In3La9C2 in No. 164 by DFT (r2SCAN) -> shear modulus 31.2 GPa, Young's modulus 75.7 GPa, Poisson ratio 0.21, density 6.38 g/cm³, hydrostatic bulk modulus 44.3 GPa, universal anisotropy index 0.00
ordered ZrCuGe0.5Si0.5Sb in No. 115 by PET-OMat-S (machine-learned potential) -> elastic constant C44 40.11 GPa, Poisson's ratio (Hill average) 0.326, longitudinal speed of sound in a polycrystal 4.643 km/s, transverse speed of sound in a polycrystal 2.359 km/s, elastic Debye temperature 297.0 K
oP32-Ge by DFT (r2SCAN) -> electron mass (along b) 0.13 m_e, electron mass (along a) 0.20 m_e, electron mass (along c) 0.41 m_e [expt.: Ge (Fd-3m): electron mass = 1.64 m_e (heavy electrons (larger of two masses)), electron mass = 0.081 mₑ (transverse)]
Zr4TiC4 in I4/m by DFT (LDA) (remark: doubtful: it includes the strain energy of another functional's geometry) -> formation energy -0.9 eV per atom
MgZn3S4 in P-43m, (110) surface, ending in MgZnS2 over Zn2S2, from the bulk band edges by DFT (r2SCAN) -> surface ionization energy 6.3 eV
AuTi4N3 in No. 194, boron substituting for nitrogen (site 2 of 2), dopant: B, 16.7% by DFT-PBEsol -> density of states within about 0.4 eV of the Fermi level 0.514 states/eV per atom
ZnH2C4O4 in No. 15, conduction-band electrons by HSE06+SOC -> Seebeck coefficient at 900 K (doping 1e+18 per cm³) -793 μV/K, Seebeck coefficient at 900 K (doping 1e+19 per cm³) -595 μV/K, Seebeck coefficient at 900 K (doping 1e+20 per cm³) -396 μV/K, Seebeck coefficient at 900 K (doping 1e+21 per cm³) -197 μV/K
CmPd3 in No. 221 by hybrid DFT (HSE06) -> density of states within about 0.4 eV of the Fermi level 0.232 states/eV per atom, largest spin moment on one atom 6.828 μB
VRh3As4 in No. 6 by DFT-PBEsol -> formation energy -0.5 eV per atom
SrGeO3 in No. 148 by DFT (r2SCAN) -> bulk modulus 139 GPa [expt.: SrGeO3 (Pm-3m): bulk modulus = 203 GPa (powder, synchrotron X-ray diffraction at 22-55 GPa)]
La21Fe8Sn7C12 in Fm-3m by DFT (r2SCAN) -> Curie Weiss temperature -477 K
NiSn2F6 in No. 147, antiferromagnetic order between adjacent (0001) planes by hybrid DFT (HSE06) (remark: doubtful: it includes the strain energy of another functional's geometry) -> energy relative to the ferromagnetic start 3.63 meV per Ni atom
calcite-type InBO3 in No. 167 by DFT (r2SCAN) -> gap slope with pressure 57.1 meV/GPa, calculated gap slope with log volume -9.56 eV, calculated least direct gap slope with log volume -10.1 eV, hydrostatic bulk modulus 167 GPa [expt.: bulk modulus = 158 GPa (synchrotron powder XRD in a diamond anvil cell at room temperature)]
Hf2Ni3Al5 in Cmc21, (011) surface, no spin by DFT (r2SCAN) -> surface energy 2.0 J/m²
monoclinic HfO2, gold in an interstitial position by hybrid DFT (HSE06) (remark: further charges may be stable) -> zero phonon line (electron capture at charge +2) 3.61 eV, relaxation energy (electron capture at charge +2) 1.77 eV, emission peak if radiative (electron capture at charge +2) 1.84 eV, emission width at 300 K (electron capture at charge +2) 0.84 eV
PdPS in No. 60 by r2SCAN+rVV10 -> rms displacement along one axis at 298 K (Pd) 0.083 Å, rms displacement along one axis at 298 K (P) 0.081 Å, rms displacement along one axis at 298 K (S) 0.086 Å
C6H13ClN2 in Cmc21 by hybrid DFT (HSE06) -> calculated band gap 6.2 eV
Zn3Cd12GeSe16 in No. 217 by r2SCAN+rVV10 -> formation energy -0.7 eV per atom
a-Ge0.34Se0.66 by r2SCAN+D3 (remark: a learned potential made the glass) -> calculated gap without tail states 1.784 eV
CaSrNI in No. 160 by r2SCAN+rVV10 -> electron mass (in the ab plane) 0.51 m_e, electron mass (along c) 0.61 m_e
GaY3Si in No. 65 by DFT (r2SCAN) -> states at the Fermi level per eV per atom of its element (Y 4d) 0.47, states at the Fermi level per eV per atom of its element (Ga 4s) 0.006, states at the Fermi level per eV per atom of its element (Ga 4p) 0.29, states at the Fermi level per eV per atom of its element (Si 3p) 0.087
CoMn3Sb5 in No. 156 by r2SCAN+rVV10 -> volume 21 Å³ per atom
ZnPb3Se2Te2 in No. 160 by DFT (r2SCAN) -> mean electron effective mass 0.20 electron masses
TiPbAs2O8 in No. 12, (010) plane strained biaxially by +4.5%, remaining dimensions unchanged by vdW-DF2 (remark: doubtful) -> mean electron effective mass 1.19 electron masses
PtSiSb in No. 61 by DFT (r2SCAN) -> electrons per atom (filled shells, Sb 5p) 3.3, band centre from the valence band top (filled shells, Sb 5p) -3.43 eV
NiHf2S4 in Cm by r2SCAN+SOC (remark: The undoped crystal's own electrons and holes change the coefficient by 10 μV/K or more up to 10¹⁸ per cm³ at 300 K, up to 10¹⁹ at 600 K and up to 10²⁰ at 900 K, and the second set's often at heavier doping and lower temperature too. Those values, of which some even have their sign reversed, hang on the gap, and on giving electrons and holes the same relaxation time. r2SCAN usually makes a gap too narrow. HSE06 gives these bands a gap of 0.88 eV) -> undoped Seebeck coefficient (300 K) 18 μV/K, undoped Seebeck coefficient (600 K) -36 μV/K, undoped Seebeck coefficient (900 K) -54 μV/K
amorphous Si52La43Ti5 oxynitride with 38% N by hybrid DFT (HSE06) (remark: a learned potential made the glass) -> calculated gap with tail states 3.933 eV
SiI4 in No. 205 by DFT (r2SCAN) -> net magnetic moment 0.0 μB per atom
GaCa3N3 in No. 64 by DFT (r2SCAN) -> hole mass (along c) 1.0 m_e, hole mass (along b) 4.1 m_e, hole mass (along a) 5.6 m_e
NbS2 in No. 160 by r2SCAN+rVV10 -> exfoliation energy 22.3 meV/Å², exfoliation energy 72 meV/atom, layer ionisation energy 6.33 eV, layer electron affinity 6.05 eV
γ-Y2Si2O7, silicon interstitial by r2SCAN with HSE06 band edges (remark: further charges may be stable) -> transition level above valence band (+4/+2) 3.13 eV, transition level below conduction band (+4/+2) 3.59 eV, transition level above valence band (+2/+1) 3.90 eV, transition level below conduction band (+2/+1) 2.83 eV, transition level above valence band (+1/0) 4.35 eV, transition level below conduction band (+1/0) 2.38 eV
HP-Bi2O3 in No. 159 by r2SCAN+rVV10+SOC -> volume 16 Å³ per atom [expt.: Bi2O3 (P-421c): volume = 16.91 Å³/atom (diffraction)]